Computed values

According to r2SCAN, PtAg2Zn5 [I4/mmm, no. 139] has a Pt 5d projected DOS at the Fermi level (states/eV per Pt atom) of 0.20, an Ag 4d projected DOS at the Fermi level (states/eV per Ag atom) of 0.035 and a Zn 3d projected DOS at the Fermi level (states/eV per Zn atom) of 0.006. At the r2SCAN+rVV10 level, AsSeS [P2_1, no. 4] shows a phonon cut-off frequency ν_max of 370 cm^-1, a maximum ωLO(Γ) of 370 cm^-1, a mean phonon frequency of 172 cm^-1, a Debye temperature ΘD based on the mean phonon frequency ⟨ω⟩ of 330 K, a width of the largest phonon bandgap of 26 cm^-1 and a zero-point vibrational energy of 31.9 meV/atom. At the PBE0 level, the (F_i + F_i) complex in bixbyite indium oxide (remark: F_i–F_i can rearrange into a lower defect; F_i can rearrange into a lower defect) shows a binding energy (energy released on pairing) for (F_i–F_i)[1−] formed from F_i[1−] + F_i[0] of 0.20 eV and a binding energy (energy released on pairing) for (F_i–F_i)[2−] formed from F_i[1−] + F_i[1−] of -0.21 eV. According to r2SCAN+SOC, MnP-type platinum monogermanide has a cell volume per atom of 16.4 Å³ per atom. When PtGe (Pnma) is measured, the volume is 16.14 Å³/atom (diffraction). At the r2SCAN+D3(BJ) level, Cs2AuBi [Cmcm, no. 63] (remark: doubtful) shows a relative permittivity εr (electronic contribution, averaged over directions) of 7.200 and a directionally averaged long-wavelength refractive index of 2.683. According to HSE06, BaLa2CrN4 [Cmcm, no. 63] has a calculated E_gap of 0.31 eV. According to r2SCAN with HSE06 band edges, a N_O center in Ba3SrO4 [Cmmm, no. 65] (Wyckoff position 4h (0.26, 0, 0.5)) has a zero-phonon line energy E_ZPL for capture of a hole by the defect with charge -1 of 2.07 eV, a lattice reorganization energy λ (h⁺ capture, initial q = -1) of 0.83 eV, an avg. phonon energy (h⁺ capture at q = -1) of 35 meV, a HR factor S, lower limit (h⁺ capture, charge state -1) of 23.6, a classical barrier for nonradiative hole capture in charge state -1 of 0.46 eV and a luminescence peak if a centre of charge -1 captures a hole radiatively of 1.24 eV. At the r2SCAN with HSE06 band edges level, a C_O center in In2O(PO4) [P-1, no. 2] (2i site at (0.21, 0.18, 0.71)) shows an unpaired-electron count n_unp at a net charge of 0 of 0.00, an unpaired-electron count n_unp at a net charge of -1 of 1 and an unpaired-electron count n_unp at a net charge of -2 of 0.00. At the r2SCAN level, Ba2PdAu [P4/mmm, no. 123] shows an interband imaginary permittivity ε″ at 3 eV of 8.1 and an interband imaginary permittivity ε″ at 5 eV of 6.3. At the r2SCAN+SOC level, MnHf3N4 [I4/mmm, no. 139] shows a magnetocrystalline anisotropy constant of 0.095 MJ/m³ and a MAE of 0.054 meV per magnetic atom. According to optPBE-vdW, Al4NP2Sb [Pm] (on the lattice of Ga4NP2Sb) has an average DOS within approximately ±0.2 eV of the Fermi level of 0.140 states/eV per atom. At the r2SCAN level, M'-ytterbium tantalate (temp. 600 K) shows a lattice contribution to the thermal conductivity along a within one grain of size 100 nm of 3.0 W/m·K, an intragranular κ_lat along the b axis (grain size 100 nm) of 2.1 W/m·K and a grain-interior phonon thermal conductivity parallel to c at 100 nm grain size of 3.1 W/m·K. According to PBEsol, Hf3ZrPd2 [P4mm, no. 99] has a formation energy per atom of -0.52 eV per atom. According to HSE06, LiTbSe2 [R-3m, no. 166] has a high-frequency relative permittivity of 6.00, a RI of 2.45, a birefringence δ of 0.204, an optical reflectivity at photon energies below Eg of 0.177 and an electronic polarizability volume of 13.9 Å³ per formula unit. At the HSE06 level, C14H18Br2HgN2 [P-1] shows a calculated E_gap of 4.61 eV. According to LMBJ, Fr2AsOF5 [I4mm] (remark: doubtful) has a hole effective mass mh* harmonically averaged over directions of 3.810 m₀. At the r2SCAN with HSE06 band edges level, a Sr_Zr center in orthorhombic perovskite strontium zirconate [Pnma, no. 62] (at the defect's most favorable μ limit) (remark: further charges may be stable) shows an E_f(q = 0, EF = E_VBM) of 4.47 eV, an E_f(q = -1, EF = E_VBM) of 4.98 eV and an E_f(q = -2, EF = E_VBM) of 6.30 eV. At the r2SCAN+rVV10 shifted to the HSE06 gap level, BaMgCdBr6 [P-31c, no. 163] shows a long-wavelength refractive index of 1.83, a high-frequency relative permittivity of 3.35, an optical constant n at 589 nm of 1.87, a long-wavelength Δn of 0.011, a refractive-index anisotropy at 589 nm of 0.013 and an Abbe number Vd of 30. According to HSE06, CaNb2O6 [C2/m] has a calculated E_gap of 5.36 eV. At the r2SCAN+rVV10 level, F-43m ZnTe(110) on F-43m GaN(110) shows a work of separation per unit area of 1.08 J/m2, a minimum distance across the interface d_min of 2.01 Å and a potential step due to the interface dipole of 0.0670 eV. At the HSE06 level, SrCa3Hf4O12 [Pm, no. 6] shows a calculated E_gap of 6.07 eV. At the SevenNet-0 (machine-learned potential) level, SrAg2SnS3Se [P2_1, no. 4] shows a cell volume per atom of 25.5 Å³ per atom. At the r2SCAN level, Ruddlesden–Popper LiLaTiO4 shows an EFG Vzz (Li) of 0.20 ×10²¹ V/m², a ηQ(Li) of 0.00, a Li NQCC (absolute value) of 0.196 MHz, a highest nuclear quadrupole resonance frequency of lithium of 0.098 MHz, an EFG Vzz (La) of -13.7 ×10²¹ V/m² and a ηQ(La) of 0.00. At the r2SCAN+U level, Y2MnSnO6 [R3] (at 300 K) shows a κph ∥ a of 7.5 W/m·K, a phonon thermal conductivity along b of 7.5 W/m·K and a lattice thermal conductivity along the c axis of 7.1 W/m·K.